DFT results

Crystal & Space group & System & Method & Remark & Result & expt. \\
\hline
cubic indium germanate & - & - & DFT-r2SCAN & - & phonon contribution to the Helmholtz free energy (T = 50 K) 71 meV per atom; phonon contribution to the Helmholtz free energy (T = 100 K) 70 meV per atom; phonon contribution to the Helmholtz free energy (T = 200 K) 61 meV per atom; phonon contribution to the Helmholtz free energy (T = 298 K) 46 meV per atom; phonon contribution to the Helmholtz free energy (T = 600 K) -37 meV per atom; phonon contribution to the Helmholtz free energy (T = 1000 K) -201 meV per atom & - \\
tetragonal Rh$_{2}$AuIn & P4/mmm, no. 123 & - & DFT-r2SCAN & - & n(Rh 4d) per atom summed over filled states 8.5; centroid of the occupied Rh 4d PDOS (E$_{F}$ = 0) -2.04 eV; n(Au 5d) per atom summed over filled states 9.6; centroid of the occupied Au 5d PDOS (E$_{F}$ = 0) -4.52 eV; n(In 5s) per atom summed over filled states 1.1; centroid of the occupied In 5s PDOS (E$_{F}$ = 0) -6.45 eV & - \\
orthorhombic V$_{2}$WSi$_{6}$ & C222, no. 21 & - & PET-OMat-S (machine-learned potential) & - & E$_{form}$ -0.43 eV per atom & - \\
monoclinic Ca$_{5}$SnS$_{6}$ & C2/m, no. 12 & - & DFT-r2SCAN & - & ⟨V$_{Bader}$⟩(Ca) 13.4 Å³; ⟨V$_{Bader}$⟩(Sn) 22.1 Å³; ⟨V$_{Bader}$⟩(S) 32.2 Å³ & - \\
rhombohedral Mg$_{2}$LuAu$_{2}$Ga$_{2}$ & R$\bar{3}$m, no. 166 & - & DFT-r2SCAN & - & calculated band gap 0.00 eV & - \\
W4Si3O16 & P-4 & - & r2SCAN+U & - & calculated lowest direct bandgap 1.35 eV; calculated E$_{g}$^SOC 1.27 eV & - \\
monoclinic Sr$_{2}$PdP$_{3}$ & P2$_{1}$/c, no. 14 & - & DFT-r2SCAN & - & mean atomic volume 22.6 Å^3/atom & - \\
trigonal TiV$_{2}$SiC$_{4}$ & P3m1, no. 156 & - & mBEEF & - & E$_{form}$ -0.03 eV per atom & - \\
Co3Ni & P63/mmc & - & OFR2 & - & net spin moment 1.40 μB per atom & - \\
orthorhombic RbHo$_{2}$Cu$_{3}$S$_{5}$ & Cmcm, no. 63 & - & DFT-r2SCAN & - & E$_{form}$ -1.46 eV per atom & - \\
HgMnF2 & R-3m & - & r2SCAN+U+rVV10 & - & n(Hg 5d) per atom summed over filled states 10; centroid of the occupied Hg 5d PDOS (E$_{F}$ = 0) -6.14 eV; n(Mn 3d) per atom summed over filled states 5.1; centroid of the occupied Mn 3d PDOS (E$_{F}$ = 0) -4.71 eV; n(F 2p) per atom summed over filled states 5.7; centroid of the occupied F 2p PDOS (E$_{F}$ = 0) -7.28 eV & - \\
Y3Pd3Cu & Imm2 & - & DFT-r2SCAN & - & shear elastic modulus 26.9 GPa; Young's modulus E 73.4 GPa; Poisson ratio 0.37; calculated density 7.26 g/cm^3; incompressibility K 90.0 GPa; Ranganathan–Ostoja-Starzewski anisotropy index 0.42 & - \\
hexagonal actinium chloride & P6$_{3}$/m, no. 176 & - & r2SCAN+rVV10 & - & phonon contribution to the Helmholtz free energy (T = 50 K) 27 meV per atom; phonon contribution to the Helmholtz free energy (T = 100 K) 22 meV per atom; phonon contribution to the Helmholtz free energy (T = 200 K) 1 meV per atom; phonon contribution to the Helmholtz free energy (T = 298 K) -32 meV per atom; phonon contribution to the Helmholtz free energy (T = 600 K) -175 meV per atom; phonon contribution to the Helmholtz free energy (T = 1000 K) -425 meV per atom & - \\
triclinic C$_{17}$H$_{16}$N$_{2}$O & P1, no. 1 & - & r2SCAN+rVV10 & - & splitting of the top two valence bands 0.25 eV & - \\
trigonal TiMoSi$_{2}$C$_{4}$ & P3m1, no. 156 & at a pressure of 4 GPa & PBEsol+DMFT & - & max. long-lived d moment (PM state) 0.181 μB; largest instantaneous d-electron local moment 1.759 μB; mass enhancement factor 1.152 & - \\
cubic Ru$_{2}$MnGe & Fm$\bar{3}$m, no. 225 & - & r2SCAN+SOC & - & Ru orbital moment for magnetization along [1 1 $\bar{1}$] -0.021 μB; Ru orbital moment for magnetization along [1 $\bar{1}$ 0] -0.005 μB & - \\
cubic LaNiBi & F$\bar{4}$3m, no. 216 & (110) surface plane, 7.0 Å thin film & HSEsol & - & surface electron affinity χ 3.39 eV & - \\
orthorhombic Cs$_{2}$Pt$_{2}$NiSe$_{4}$ & Fmmm, no. 69 & neutral Cu in an interstitial position, 36-atom supercell & DFT-r2SCAN & - & calculated largest E$_{g}$ near the Fermi energy 0.726 eV; calculated energy of the lowest unoccupied state relative to the highest occupied state 0.000 eV & - \\
Cs2AgInCl6 double perovskite & Fm-3m & electrons & r2SCAN+SOC & - & 600 K Seebeck coefficient when doped to 1e+18 carriers per cubic centimeter -429 uV/K; 600 K Seebeck coefficient when doped to 1e+19 carriers per cubic centimeter -236 uV/K; 600 K Seebeck coefficient when doped to 1e+20 carriers per cubic centimeter -82 uV/K & - \\
O3-type sodium ferrite & - & - & r2SCAN+U & - & largest atom-resolved magnetic moment 4.03 μB; magnetization 0.00 T; ferromagnetic stabilization energy relative to the lowest competing magnetic order -1 meV per magnetic atom & saturation moment per atom 1.25 μB (in a saturating field, pulsed-field magnetization to 25 T); NaFeO2 (β, Pna21): ordered moment 4.2 μB (for Fe, 290 K) \\
Mg3PdIn & C2/m & - & DFT-r2SCAN & - & plasma energy 4.92 eV; Fermi velocity v$_{F}$ (rms) 8.76 ×10⁵ m/s; electrical resistivity times electron MFP 19.0 ×10⁻¹⁶ Ω m²; min. plasma freq. 4.09 eV; largest principal value of ω$_{p}$ 5.51 eV; ρ × λ (best axis) 14.6 ×10⁻¹⁶ Ω m² & - \\
hexagonal CrB$_{5}$ & P$\bar{6}$m2, no. 187 & - & DFT-r2SCAN & - & net spin moment 0.00 μB per atom & - \\
triclinic BaZnSi$_{3}$O$_{8}$ & P$\bar{1}$, no. 2 & - & DFT-r2SCAN & - & elastic stiffness C11 136 GPa; elastic stiffness C12 43.4 GPa; elastic stiffness C13 51.6 GPa; elastic stiffness C22 190 GPa; elastic stiffness C23 73.9 GPa; elastic stiffness C33 114 GPa & - \\
tetragonal Y$_{4}$SiS$_{3}$ & I4/mmm, no. 139 & - & DFT-r2SCAN & - & shear elastic modulus 59 GPa; Young's modulus E 145 GPa & - \\
monoclinic MnOF & Pm, no. 6 & - & r2SCAN+U & - & DOS at E$_{F}$ 0.059 per eV per atom & - \\
tetragonal Y$_{2}$Ir$_{4}$Ga$_{3}$Al & P$\bar{4}$m2, no. 115 & - & DFT-r2SCAN & - & V$_{zz}$ at the Y nucleus 0.86 ×10²¹ V/m²; EFG asymmetry parameter η at the Y site 0.81; V$_{zz}$ at the Al nucleus -0.27 ×10²¹ V/m²; EFG asymmetry parameter η at the Al site 0.00; Al quadrupolar coupling constant C$_{Q}$ (absolute value) 0.948 MHz; position of the highest-frequency peak in the aluminum NQR spectrum 0.284 MHz & - \\
hexagonal TiFeGe & P$\bar{6}$2m, no. 189 & - & DFT-r2SCAN & - & calculated density 6.93 g/cm^3; energy relative to competing phases 17 meV per atom; atomization energy per atom 4.91 eV per atom; total DOS at the Fermi energy 0.51 per eV per atom & - \\
cubic ordered Mg$_{0.75}$Zn$_{0.25}$Te & P$\bar{4}$3m, no. 215 & vacant Te site & r2SCAN+rVV10 with HSE06 band edges & - & number of unpaired spins in charge state +2 0.00; number of unpaired spins in charge state 0 0.00; number of unpaired spins in charge state -1 1; number of unpaired spins in charge state -2 0.00 & - \\
rhombohedral magnesium telluride & R3m, no. 160 & -1% (0001) biaxial strain & DFT-r2SCAN & without LO-TO splitting & maximum zone-center phonon frequency (no LO-TO splitting) 278 cm⁻¹ & - \\
tetragonal Fe$_{2}$Co$_{5}$SiB$_{2}$ & P4/mbm, no. 127 & - & r2SCAN+SOC & - & spin contribution to the magnetization 1.31 T & - \\
cubic IrRhZnAl & F$\bar{4}$3m, no. 216 & - & HSEsol+SOC & - & C44 136.1 GPa; polycrystalline Poisson's ratio ν (Hill average) 0.278; isotropic aggregate V$_{P}$ 5.723 km s⁻¹; polycrystalline transverse sound velocity 3.176 km s⁻¹; Θ$_{D}$ (elastic) 447.8 K & - \\
monoclinic HfAs$_{8}$O$_{18}$ & C2/c, no. 15 & C atom occupying an O lattice site, 8f position, fractional coordinates 0.05, 0.46, 0.15, synthesis conditions most favouring the defect & r2SCAN with HSE06 band edges & - & E$_{f}$(q = +4, E$_{F}$ = E$_{VBM}$) 0.32 eV; E$_{f}$(q = +3, E$_{F}$ = E$_{VBM}$) 1.39 eV; E$_{f}$(q = +2, E$_{F}$ = E$_{VBM}$) 2.28 eV; E$_{f}$(q = +1, E$_{F}$ = E$_{VBM}$) 3.96 eV; E$_{f}$(q = -2, E$_{F}$ = E$_{VBM}$) 12.78 eV & - \\